SmCoSi2 (Cmcm), (001) surface, ending in SmCoSi2 over SmCoSi2 | r2SCAN meta-GGA | directionally averaged tensile surface stress 2.0 N/m
YCoPdSi2 (yttrium cobalt palladium silicide) (I-4m2, No. 119) | r2SCAN meta-GGA | bulk modulus K 137 GPa
CaSc2Zn3 intermetallic (P4/mmm, No. 123) | r2SCAN meta-GGA | EFG tensor eigenvalue Vzz for Ca -2.09 ×10²¹ V/m² | Ca-site field-gradient asymmetry parameter 0.00 | Ca quadrupolar coupling magnitude 2.06 MHz | Ca NQR frequency ν_NQR (highest line) 0.442 MHz | EFG tensor eigenvalue Vzz for Sc 1.14 ×10²¹ V/m² | Sc-site field-gradient asymmetry parameter 0.00
Mg4Ag3Au intermetallic (R-3m, No. 166) | r2SCAN meta-GGA | average volume of magnesium atoms by Bader partitioning 6.1 Å3 | average volume of silver atoms by Bader partitioning 28.2 Å3 | average volume of gold atoms by Bader partitioning 33.7 Å3
YPd4Ga3 intermetallic (R3, No. 146), (3-1-21) slab | r2SCAN meta-GGA | specific surface energy 1.20 J m⁻²
Ca3La5Se8 (R-3m), neutral Se vacancy (next to 3 Ca and 3 La), 32-atom cell, from the pure elements | PBEsol+D3(BJ) (remark: doubtful: it includes the strain energy of another functional's geometry) | formation enthalpy 4.96 eV
NaBaScCl6 (sodium barium scandium chloride) (P-31c, No. 163) | HSE06 hybrid DFT | calculated smallest direct gap 5.75 eV | calculated Eg (with SOC) 5.72 eV
Nb3V3Ir2 intermetallic (R32, No. 155) | r2SCAN meta-GGA | formation energy per atom -0.48 eV per atom
YScPd6 intermetallic (P4/mmm, No. 123) | r2SCAN meta-GGA | imaginary part of the dielectric constant due to interband transitions at 3 eV 16 | imaginary part of the dielectric constant due to interband transitions at 5 eV 8.7
BaSr2PdO5 (barium strontium palladium oxide) (Immm, No. 71) | r2SCAN meta-GGA | V/N 15.3 A^3/atom
Pb3Cu3(PO4)4 (C2/c, No. 15) | r²SCAN+U | E_hull 0.0 meV/atom | D_calc 5.61 g/cm3 | ΔHf (incl. SOC) -1.933 eV per atom
Rh4GaSi3 (rhodium gallium silicide) (R3, No. 146) | r2SCAN meta-GGA | average energy of a set of vacancies 0.98 eV
SnMoTe4 (tin molybdenum telluride) (P-6m2, No. 187), neutral Sn-on-Te antisite (SnTe) (next to 3 Sn), 24 atoms per supercell, pure elements as reference | DFT-LDA (remark: doubtful: it includes the strain energy of another functional's geometry) | formation enthalpy -0.20 eV
Mg6NiPtPd4 (I4/mmm), -0.8% uniaxial strain along [001] | r2SCAN meta-GGA (remark: without LO-TO splitting) | highest Γ-point phonon frequency 327 cm⁻¹
HfZnSi2 (hafnium zinc silicide) (Cmcm, No. 63) | a learned potential, on a structure that the potential relaxed and DFT didn't | MLIP-relaxed volume (no DFT relaxation) 16.43 A^3/atom | MLFF formation energy E_form of the MLFF-optimised structure without DFT re-optimisation -0.104 eV per atom | machine-learned force field energy above the hull of competing phases (MLFF-optimised geometry, not optimised by DFT) 332 meV/atom
C12H12N4NiO4 (Fddd) | r²SCAN+rVV10 | elastic modulus c11 65.0 GPa | elastic modulus c12 14.8 GPa | elastic modulus c13 11.1 GPa | elastic modulus c22 30.6 GPa | elastic modulus c23 18.9 GPa | elastic modulus c33 36.0 GPa
TiNbMnFe (F-43m) | r2SCAN meta-GGA | volume-normalised absorption cross-section of a small spherical particle in water over 400–700 nm 6.8 μm²/μm³ | volume-normalised absorption cross-section of a small spherical particle in water over 700–1350 nm 2.5 μm²/μm³
Ag2InBS4 (I-4, No. 82) | r2SCAN meta-GGA | highest phonon frequency ω_max 625 cm⁻¹ | maximum longitudinal phonon frequency at the Gamma point 621 cm⁻¹ | mean vibrational frequency 238 cm⁻¹ | first-moment Debye temperature 456 K | width of the largest phonon bandgap 164 cm⁻¹ | energy of zero-point lattice vibrations 44.2 meV/atom
VN(100) [Fm-3m]/NaBr(100) [Fm-3m] interface | r²SCAN+rVV10 with HSE06 band edges (remark: this method failed a lab check: a barrier's change between two metals on one substrate) | n-type Schottky barrier 1.57 eV | p-type Schottky barrier 3.77 eV
half-Heusler TiCoSb (F-43m, No. 216), uniaxial [110] strain of -1% | PET-OMAD-S (machine-learned potential) | mean phonon thermal conductivity κph at a temperature of 300 K 18.62 W m⁻¹ K⁻¹ | isotropic average of the lattice thermal conductivity tensor at 300 K in the absence of isotopic disorder 18.96 W m⁻¹ K⁻¹ [measured: unstrained TiCoSb (F-43m): thermal conductivity 19 W/(m K) (polycrystal, 295 K)]
LaMgPd2Ga intermetallic (I-4m2, No. 119) | r2SCAN meta-GGA | hyperbolic bandwidth 0.00 eV | mean imaginary part of the interband dielectric function from 800 to 2500 nm 45
CuIn2PS2 (I-4m2, No. 119), In vacancy (VIn), Δμ at the growth limit of lowest defect ΔHf | r²SCAN with HSE06 band edges (remark: further charges may be stable) | formation energy at the VBM for charge state +1 2.67 eV | formation energy at the VBM for charge state -1 3.73 eV | formation energy at the VBM for charge state -2 4.48 eV | formation energy at the VBM for charge state -3 5.12 eV
CaTi3O (calcium titanium oxide) (Cmcm, No. 63) | GGA-PBEsol | bulk modulus K 72 GPa
Ta2WTi intermetallic (F-43m, No. 216) | EAM (force field) | lowest Γ-point phonon frequency excluding acoustic modes (imaginary reported as negative) 139.4 cm⁻¹
La2PdInO6 (lanthanum palladium indium oxide) (P21/c, No. 14) | r2SCAN meta-GGA | bulk modulus K 155 GPa
W2TiSiC4 (P3m1, No. 156) | GGA-PBEsol | bulk modulus K 219 GPa
Cu8W3MoTc4O24 (R-3, No. 148) | r²SCAN+U, by a search for non-collinear orders | net magnetisation with non-collinear spins allowed 0.00 μB per formula unit
Zn2Al7 (P-31m) | GGA-PBEsol | lowest Γ-point phonon frequency excluding acoustic modes (imaginary reported as negative) 98.02 cm⁻¹ | phonon-induced electrical resistivity in the c direction at 300 K 3.847 μΩ-cm | conduction-electron mean free path at 300 K 15.88 nm
Tl2GeTe3 (Pnma, No. 62) | HSEsol | V/N 31.5 A^3/atom
Y2Ni2Cu2ZnCd (Pc), 2 + 2 superlattice | TASK | electronic density of states near the Fermi level (within about 0.4 eV) 0.515 states/eV per atom
Pd7BiSb2 (palladium bismuth antimonide) (I4/mmm, No. 139) | r2SCAN meta-GGA | D(EF) with spin-orbit interaction 0.58 per eV per atom
NbPt6Sn intermetallic (P4/mmm, No. 123) | GGA-PBEsol | formation energy per atom -0.52 eV per atom